Computed values

At the r²SCAN level, BaIr4Ga6 (space group P-6m2) shows an average volume per atom of 17 Å^3/atom.

According to GGA-PBEsol, NaAu5Zn (space group I-4m2) has an average volume per atom of 18 Å^3/atom.

At the MACE-MPA-0 (machine-learned potential) level, monoclinic Ca$_{2}$ScAgS$_{4}$ (space group No. 10) (ε_[100] = -1.2%, uniaxial) shows an average volume per atom of 21 Å^3/atom.

According to r²SCAN, CoAl2 (space group Fm-3m) has an average volume per atom of 15 Å^3/atom.

According to TM, tetragonal Ta$_{2}$W$_{2}$Nb (space group No. 107) has an average volume per atom of 17 Å^3/atom.

According to LDA, monoclinic NaAgAlF$_{6}$ (space group No. 5) has an average volume per atom of 12 Å^3/atom.

At the GGA-PBEsol level, MgScTi4Ni6 (space group I4/mmm) (-2.4% uniaxial strain along [110]) shows an average volume per atom of 14 Å^3/atom.

According to PBE0, W5Si3-type V$_{5}$Si$_{3}$ has an average volume per atom of 13 Å^3/atom. In the lab, V5Si3 (I4/mcm) shows a volume of 13.21 Å³/atom (diffraction).

According to HSE, hexagonal ordered NaZnGe$_{0.5}$Sn$_{0.5}$ (space group No. 187) has an average volume per atom of 21 Å^3/atom.

At the PET-OMat-S (machine-learned potential) level, monoclinic Cu$_{2}$HgSiSSe$_{3}$ (space group No. 8) shows an average volume per atom of 22 Å^3/atom.

At the r²SCAN level, cubic Ho$_{4}$NiGa$_{12}$ (space group No. 229) shows an average volume per atom of 18 Å^3/atom.

At the GGA-PBEsol level, tetragonal ordered YTiSi$_{0.75}$Ge$_{0.25}$ (space group No. 107) shows an average volume per atom of 20 Å^3/atom.

At the r²SCAN-L level, monoclinic ordered Ti$_{2}$Mo$_{0.5}$W$_{0.5}$Al$_{3}$ (space group No. 12) shows an average volume per atom of 16 Å^3/atom.

At the r²SCAN+rVV10 level, orthorhombic Sr$_{2}$ZnBi$_{2}$ (space group No. 72) shows an average volume per atom of 33 Å^3/atom.

At the BEEF-vdW level, orthorhombic YGeNO$_{2}$ (space group No. 74) shows an average volume per atom of 11 Å^3/atom.

At the TM level, rhombohedral AuSn$_{2}$Bi (space group No. 166) (remark: doubtful: it relaxed to a cell whose proportions differ from the given one's by over 8%) shows an average volume per atom of 26 Å^3/atom.

According to rVV10, Fe2Ga2S5 (space group P-3m1) (+2.4% uniaxial strain along [11-20]) (remark: not the ground state) has an average volume per atom of 19 Å^3/atom.

According to PET-OMat-S (machine-learned potential), B4 MgSe (biaxial ε$_{∥}$ = -3%, (10-10) plane) has an average volume per atom of 26 Å^3/atom.

According to PET-MAD-S 1.6 (machine-learned potential), hexagonal Ti$_{6}$CuAlGa (space group No. 174) has an average volume per atom of 16 Å^3/atom.

At the r²SCAN level, orthorhombic MoNi$_{3}$ (space group No. 59) (biaxial ε$_{∥}$ = +1.2%, (010) plane) shows an average volume per atom of 12 Å^3/atom. When unstrained MoNi3 (Pmmn) is measured, the volume is 11.90 Å³/atom (diffraction).

At the r²SCAN level, tetragonal BaPtGaSn$_{2}$ (space group No. 107) shows an average volume per atom of 25 Å^3/atom.

According to r²SCAN, tetragonal PbHgTe$_{2}$ (space group No. 123) has an average volume per atom of 31 Å^3/atom.

According to r²SCAN, NdRuSi2 (space group P21/m) has an average volume per atom of 18 Å^3/atom. Measurements on it find a volume of 18.17 Å³/atom (diffraction).

According to r²SCAN+rVV10, monoclinic Nb$_{3}$I$_{7}$Br (space group No. 8) has an average volume per atom of 32 Å^3/atom.